Simulation summary

At the DFT (PBE) level, Eu(OH)2·H2O in Pmc21 shows a mean atomic volume of 10 Å^3/atom. At the DFT-LDA level, ordered Al0.5Ga0.5P in P-4m2 shows a mean atomic volume of 20 Å^3/atom. According to r2SCAN+rVV10, In2MoS2 in P-3m1 has a mean atomic volume of 21 Å^3/atom. At the DFT (PBEsol) level, MgZnO2 in P4/mmm shows a mean atomic volume of 10 Å^3/atom. According to DFT (PBEsol), LiSr2Mg7P2 in P4/nmm has a mean atomic volume of 22 Å^3/atom. According to PET-MAD-S 1.6 (machine-learned potential), alpha-Li3Sb has a mean atomic volume of 20 Å^3/atom. As measured, Li3Sb (P63/mmc) has a volume of 19.88 Å³/atom (diffraction). According to DFT (PBEsol), ZrBeB in P-6m2 has a mean atomic volume of 11 Å^3/atom. According to BLYP, Ti2AlN in P63/mmc (-3% equibiaxial strain in (0001)) has a mean atomic volume of 13 Å^3/atom. At the HSE06 hybrid DFT level, CdZrF6 in Fm-3m shows a mean atomic volume of 19 Å^3/atom. At the r2SCAN+rVV10 level, Li2FeSe2 in Ibam shows a mean atomic volume of 19 Å^3/atom. According to r2SCANh, ZnAl2S4 in Fd-3m has a mean atomic volume of 18 Å^3/atom. As measured, it has a volume of 17.88 Å³/atom (diffraction). At the r2SCAN meta-GGA level, ordered SnSe0.5Te0.5 in R-3m shows a mean atomic volume of 30 Å^3/atom. According to r2SCAN meta-GGA, Mn3GaC in Pm-3m has a mean atomic volume of 13 Å^3/atom. In experiments on Mn3GaC (Pm-3m), the volume is 11.83 Å³/atom (diffraction). At the r2SCAN meta-GGA level, YZrSb in I4/mmm shows a mean atomic volume of 25 Å^3/atom. According to DFT (PBE), B2SbP in P-4m2 has a mean atomic volume of 15 Å^3/atom. At the r2SCAN+D4 level, Bi2OS2 in C2/m shows a mean atomic volume of 24 Å^3/atom.